crystal	symmetry	functional	remark	result	measured
Mg3Ru2	P4_132	r2SCAN meta-GGA	-	E_hull 0.0 meV per atom; cohesive energy per atom 3.68 eV per atom; Fermi-level density of states 0.36 per eV per atom; unenhanced Sommerfeld coefficient γ 4.30 mJ/(mol K²); density 5.53 g/cm^3	-
La2MnNi4Ge3	P-4m2	r2SCAN meta-GGA	-	E_hull 32 meV per atom; cohesive energy per atom 4.74 eV per atom; Fermi-level density of states 0.55 per eV per atom; unenhanced Sommerfeld coefficient γ 12.9 mJ/(mol K²); density 7.63 g/cm^3	-
CrB-type SrSi	Cmcm	r2SCAN meta-GGA	-	E_hull 0.0 meV per atom; cohesive energy per atom 3.78 eV per atom; Fermi-level density of states 0.28 per eV per atom; unenhanced Sommerfeld coefficient γ 1.32 mJ/(mol K²); density 3.47 g/cm^3	density 3.47 g/cm³ (CrB type (CaSi isotype), single crystal, X-ray density)
VRuSi	Ima2	r2SCAN meta-GGA	-	E_hull 52 meV per atom; cohesive energy per atom 5.80 eV per atom; Fermi-level density of states 0.56 per eV per atom; unenhanced Sommerfeld coefficient γ 3.96 mJ/(mol K²); density 7.42 g/cm^3	-
VFe5Al4	P4/mmm	r2SCAN meta-GGA	-	E_hull 65 meV per atom; cohesive energy per atom 4.43 eV per atom; Fermi-level density of states 0.30 per eV per atom; unenhanced Sommerfeld coefficient γ 7.1 mJ/(mol K²); density 5.88 g/cm^3	-
Sr2Pd5Ge4	Cmce	r2SCAN meta-GGA	-	E_hull 4 meV per atom; cohesive energy per atom 4.31 eV per atom; Fermi-level density of states 0.40 per eV per atom; unenhanced Sommerfeld coefficient γ 10.2 mJ/(mol K²); density 7.53 g/cm^3	-
YIr	Pnma	r2SCAN meta-GGA	-	E_hull 74 meV per atom; cohesive energy per atom 6.41 eV per atom; Fermi-level density of states 0.24 per eV per atom; unenhanced Sommerfeld coefficient γ 1.14 mJ/(mol K²); density 10.68 g/cm^3; formation energy with SOC -0.771 eV per atom	YIr (Pm-3m): formation enthalpy -132 kJ/mol, or -0.683 eV/atom (powder, direct synthesis calorimetry at 1473 K)
β-PbO2	P42/mnm	r2SCAN meta-GGA	-	E_hull 0.0 meV per atom; cohesive energy per atom 3.80 eV per atom; Fermi-level density of states 0.04 per eV per atom; unenhanced Sommerfeld coefficient γ 0.30 mJ/(mol K²); density 9.39 g/cm^3; formation energy with SOC -0.877 eV per atom	cohesive energy 970.7 kJ/mol (standard enthalpy of atomisation at 298 K), density 9.38 g/cm³ (tetragonal), formation enthalpy -66.3 kcal/mol (298 K)
MgTaIr2	Pmmm	r2SCAN meta-GGA	-	E_hull 52 meV per atom; cohesive energy per atom 6.60 eV per atom; Fermi-level density of states 0.46 per eV per atom; unenhanced Sommerfeld coefficient γ 4.32 mJ/(mol K²); density 15.77 g/cm^3; formation energy with SOC -0.616 eV per atom	-
ScTi2Ni2	P4/mbm	r2SCAN meta-GGA	-	E_hull 105 meV per atom; cohesive energy per atom 4.81 eV per atom; Fermi-level density of states 0.85 per eV per atom; unenhanced Sommerfeld coefficient γ 9.95 mJ/(mol K²); density 5.63 g/cm^3	-
Ti2Zn17	R-3m	r2SCAN meta-GGA	-	E_hull 38 meV per atom; cohesive energy per atom 1.88 eV per atom; Fermi-level density of states 0.32 per eV per atom; unenhanced Sommerfeld coefficient γ 14.4 mJ/(mol K²); density 7.33 g/cm^3	-
ThPtSi	I41md	r2SCAN meta-GGA	-	E_hull 0.0 meV per atom; cohesive energy per atom 6.69 eV per atom; Fermi-level density of states 0.71 per eV per atom; unenhanced Sommerfeld coefficient γ 5.01 mJ/(mol K²); density 11.8 g/cm^3; formation energy with SOC -1.277 eV per atom	-
Ni5As2	P6_3cm	r2SCAN meta-GGA	-	E_hull 3 meV per atom; cohesive energy per atom 4.36 eV per atom; Fermi-level density of states 0.46 per eV per atom; unenhanced Sommerfeld coefficient γ 7.49 mJ/(mol K²); density 9.01 g/cm^3	-
PtAu5Zn6	Immm	r2SCAN meta-GGA	-	E_hull 18 meV per atom; cohesive energy per atom 2.92 eV per atom; Fermi-level density of states 0.24 per eV per atom; unenhanced Sommerfeld coefficient γ 6.8 mJ/(mol K²); density 14.14 g/cm^3; formation energy with SOC -0.279 eV per atom	-
Sr3Zn4Ge4	Immm	r2SCAN meta-GGA	-	E_hull 6 meV per atom; cohesive energy per atom 2.96 eV per atom; Fermi-level density of states 0.26 per eV per atom; unenhanced Sommerfeld coefficient γ 6.8 mJ/(mol K²); density 5.50 g/cm^3	-
Rh2IrCu	P4/mmm	r2SCAN meta-GGA	-	E_hull 24 meV per atom; cohesive energy per atom 5.47 eV per atom; Fermi-level density of states 0.77 per eV per atom; unenhanced Sommerfeld coefficient γ 7.20 mJ/(mol K²); density 14.35 g/cm^3; formation energy with SOC -0.001 eV per atom	-
Mg8Rh2Ag	C2/m	r2SCAN meta-GGA	-	E_hull 18 meV per atom; cohesive energy per atom 2.77 eV per atom; Fermi-level density of states 0.32 per eV per atom; unenhanced Sommerfeld coefficient γ 8.4 mJ/(mol K²); density 4.21 g/cm^3	-
K6O3Cl	P2_1/m	r2SCAN+rVV10	-	E_hull 62 meV per atom; cohesive energy per atom 2.91 eV per atom; Fermi-level density of states 0.63 per eV per atom; unenhanced Sommerfeld coefficient γ 14.8 mJ/(mol K²); density 2.29 g/cm^3	-
PrTl3	Pm-3m	r2SCAN meta-GGA	4f levels left out	E_hull 0.0 meV per atom; Fermi-level density of states 0.47 per eV per atom; unenhanced Sommerfeld coefficient γ 4.48 mJ/(mol K²); density 11.19 g/cm^3; formation energy with SOC -0.429 eV per atom	formation enthalpy -43.77 kcal/mol, or -0.4745 eV/atom (AuCu3 type, 298 K, DTA)
HfNb8B12	Immm	r2SCAN meta-GGA	-	E_hull 5 meV per atom; cohesive energy per atom 7.16 eV per atom; Fermi-level density of states 0.24 per eV per atom; unenhanced Sommerfeld coefficient γ 12.0 mJ/(mol K²); density 7.88 g/cm^3; formation energy with SOC -0.868 eV per atom	-
Sc2WRu5Si2	P4/mbm	r2SCAN meta-GGA	-	E_hull 0.0 meV per atom; cohesive energy per atom 6.33 eV per atom; Fermi-level density of states 0.08 per eV per atom; unenhanced Sommerfeld coefficient γ 2.0 mJ/(mol K²); density 9.21 g/cm^3; formation energy with SOC -0.644 eV per atom	-
Ag3IrCl7	Cm	r2SCAN+rVV10	-	E_hull 49 meV per atom; cohesive energy per atom 3.04 eV per atom; Fermi-level density of states 0.44 per eV per atom; unenhanced Sommerfeld coefficient γ 11.3 mJ/(mol K²); density 5.02 g/cm^3; formation energy with SOC -0.656 eV per atom	-
La2Ni4Ge3P	P4mm	r2SCAN meta-GGA	-	E_hull 16 meV per atom; cohesive energy per atom 4.95 eV per atom; Fermi-level density of states 0.62 per eV per atom; unenhanced Sommerfeld coefficient γ 14.7 mJ/(mol K²); density 7.51 g/cm^3	-
CuMg6ZnO8	P4/mmm	r2SCAN meta-GGA	-	E_hull 30 meV per atom; cohesive energy per atom 4.90 eV per atom; Fermi-level density of states 0.06 per eV per atom; unenhanced Sommerfeld coefficient γ 2.2 mJ/(mol K²); density 4.47 g/cm^3	-
Zr3Ru4Sb	R-3m	r2SCAN meta-GGA	-	E_hull 57 meV per atom; cohesive energy per atom 6.21 eV per atom; Fermi-level density of states 0.58 per eV per atom; unenhanced Sommerfeld coefficient γ 10.88 mJ/(mol K²); density 9.71 g/cm^3; formation energy with SOC -0.606 eV per atom	-
Sc4IrAu2	R-3m	r2SCAN meta-GGA	-	E_hull 90 meV per atom; cohesive energy per atom 5.08 eV per atom; Fermi-level density of states 0.81 per eV per atom; unenhanced Sommerfeld coefficient γ 13.37 mJ/(mol K²); density 8.92 g/cm^3; formation energy with SOC -0.814 eV per atom	-
Ta2CuGa3	P63/mmc	r2SCAN meta-GGA	-	E_hull 0.0 meV per atom; cohesive energy per atom 5.00 eV per atom; Fermi-level density of states 0.17 per eV per atom; unenhanced Sommerfeld coefficient γ 2.40 mJ/(mol K²); density 12.01 g/cm^3; formation energy with SOC -0.286 eV per atom	-
TaNb2Zn	P4/mmm	r2SCAN meta-GGA	-	E_hull 57 meV per atom; cohesive energy per atom 5.61 eV per atom; Fermi-level density of states 0.83 per eV per atom; unenhanced Sommerfeld coefficient γ 7.84 mJ/(mol K²); density 10.55 g/cm^3; formation energy with SOC -0.041 eV per atom	-
Sr2CuFeO6	P4/mmm	r2SCAN+U	-	E_hull 84 meV per atom; Fermi-level density of states 0.39 per eV per atom; unenhanced Sommerfeld coefficient γ 9.2 mJ/(mol K²); density 5.71 g/cm^3	-
Mg2Ag2Bi	P4/mbm	r2SCAN meta-GGA	-	E_hull 131 meV per atom; cohesive energy per atom 2.37 eV per atom; Fermi-level density of states 0.44 per eV per atom; unenhanced Sommerfeld coefficient γ 5.15 mJ/(mol K²); density 7.43 g/cm^3; formation energy with SOC -0.065 eV per atom	-
Ca2Co5Ge4	Fmmm	r2SCAN meta-GGA	-	E_hull 125 meV per atom; cohesive energy per atom 4.17 eV per atom; Fermi-level density of states 0.33 per eV per atom; unenhanced Sommerfeld coefficient γ 8.7 mJ/(mol K²); density 6.28 g/cm^3	-
CaNb2Ir2	I4/mmm	r2SCAN meta-GGA	-	E_hull 0.0 meV per atom; cohesive energy per atom 6.39 eV per atom; Fermi-level density of states 0.53 per eV per atom; unenhanced Sommerfeld coefficient γ 6.30 mJ/(mol K²); density 9.84 g/cm^3; formation energy with SOC -0.553 eV per atom	-